Calculated properties

trigonal Na₃V₅O₁₄ (space group P31m) by r2SCAN meta-GGA => atomic volume 14.0 Å³/atom
Ti5C4O (space group R-3m) by r2SCAN, harmonic => maximum phonon wavenumber at the r2SCAN level 730 cm^-1, ω_min at cell-doubling q-points (r2SCAN, negative if imaginary) 64 cm^-1, r2SCAN upper-to-lower edge frequency ratio of the lowest phonon band gap (1 if no gap) 1.138
cubic Cd₄OSe₃(100) surface (space group P4̄3m) by r2SCAN meta-GGA => surface energy per unit area 0.47 J m-2
orthorhombic FePdPt₂O₆ (space group Cmmm) by r2SCAN+U => average frequency weighted by the Fe partial VDOS 170 cm^-1, average frequency weighted by the Pd partial VDOS 219 cm^-1, average frequency weighted by the Pt partial VDOS 204 cm^-1, average frequency weighted by the O partial VDOS 522 cm^-1
Li2IBr (space group P3m1) by r2SCAN + SOC => valence-band spin splitting 0.00 meV, conduction-band spin splitting Δ_c 0.00 meV
tetragonal Sc₃Cu₂Zn (space group P4/mmm), uniaxial strain ∥ [110]: -0.5% by HSE06 hybrid DFT => minimum optical phonon frequency ω_min at the Γ point (imaginary modes negative) 103.7 cm^-1
orthorhombic Cu₃VO₆ (space group Cmc2₁) by r2SCAN and HSE06 => elastic tensor component C11 201 GPa, elastic tensor component C12 34.6 GPa, elastic tensor component C13 63.2 GPa, elastic tensor component C22 60.6 GPa, elastic tensor component C23 12.4 GPa, elastic tensor component C33 166 GPa
CuCd2AlTe4 (space group Pmn21) by the study of doping limits (r2SCAN, against HSE06's band edges) => n-type doping limit below the CBM 0.84 eV, p-type doping limit above the VBM 0.27 eV, lower of the n-type and p-type doping limits 0.27 eV
LaRhPdAs2 (space group P4/nmm) by r2SCAN meta-GGA => N(E_F) 0.39 per eV per atom
SrCaBiSbO6 (space group P222) by r2SCAN shifted to the HSE06 gap + SOC => static refractive index n(0) 2.12, electronic part of the relative permittivity (ε_el) 4.51, n(589 nm) 2.21, optical birefringence (λ → ∞) 0.008, birefringence (λ = 589 nm) 0.008, Abbe number (ν_d) 16
monoclinic CsSnCl₃(011) surface, terminated by Cl over Cl and 2 Cs, from the bulk band edges by r2SCAN+rVV10 => valence band maximum below the vacuum level 5.88 eV [experiment: CsSnCl3 (Pm-3m): surface ionisation energy 6.44 eV (film, UPS aligned with DFT DOS)]
tetragonal Mg₃AuAg₂(110) surface (space group P4/mmm), 9.3 Å thick by mBEEF => workfunction 4.16 eV
tetragonal Fe₆AlGaSi₄ (space group I4/mmm), uniaxial strain ∥ [001]: -1.5% by PET-MAD-S 1.6 (machine-learned potential) => minimum optical phonon frequency ω_min at the Γ point (imaginary modes negative) 163.6 cm^-1
YSn3 (space group Cmcm) by r2SCAN meta-GGA => unscreened plasma energy of the conduction electrons 4.77 eV, smallest eigenvalue of the unscreened plasma frequency tensor 3.10 eV, lowest plasmon excitation energy 13.97 eV, −ε_1/ε_2 at 633 nm 0.39, solar absorptance at zero transmittance 33 %, T_vis of a 10 nm film 21 %
tetragonal Nb₅Ga₂As (space group I4/mcm) by r2SCAN meta-GGA => average QTAIM charge of Nb 0.68 e, average QTAIM charge of Ga -0.99 e, average QTAIM charge of As -1.43 e
Fm-3m BaF2(110) on Fm-3m SrS(100) by r2SCAN+rVV10 => interface separation energy 0.732 J m-2, shortest nearest-neighbour distance across the interface 2.59 angstrom, interfacial dipole energy -1.60 eV
cubic EuSn₃ (space group Pm3̄m) by r2SCAN meta-GGA => Eu–Sn nearest-neighbor distance 3.36 angstrom
tetragonal ordered Mg₀.₂Cd₀.₈S (space group I4̄) by HSE06 hybrid DFT => calculated band gap E_g 2.54 eV
monoclinic Fe₅O₂F₈ (space group P2₁) by r2SCAN+U shifted to the HSE06 gap => index of refraction along b at a wavelength of 589 nm 1.82, real part of the refractive index at 589 nm with the electric field 20° off the a axis 1.82, principal refractive index at 589 nm (axis inclined 37° to c) 1.89
trigonal KCaPrCl₆ (space group P3̄1c) by HSE06 hybrid DFT (remark: 4f levels left out) => calculated band gap E_g 6.36 eV
tetragonal TlCu₂Te₂ (space group I4/mmm) by r2SCAN meta-GGA => formation energy -0.20 eV/atom [experiment: formation enthalpy -94.31 kJ/mol, or -0.1955 eV/atom (298 K, EMF of concentration cells)]
Sc4CuZnAl2 (space group R-3m) by r2SCAN meta-GGA => shear modulus of elasticity 50.8 GPa, Young's modulus (Y) 127 GPa, Poisson coefficient 0.25, calculated density 4.02 g/cm3, K 84.3 GPa, A^U 1.6
orthorhombic ordered Si₀.₅Sn₀.₅(100) surface (space group Pnnm), slab thickness 12.0 Å, H-passivated by MACE-MPA-0 (machine-learned potential) => γ (relative to bulk and molecular H₂) 0.439 J m-2
LiNbO2 (space group P63/mmc), -1.5% uniaxial strain along [1-100] by mTASK => CBM effective mass 1.33 m_0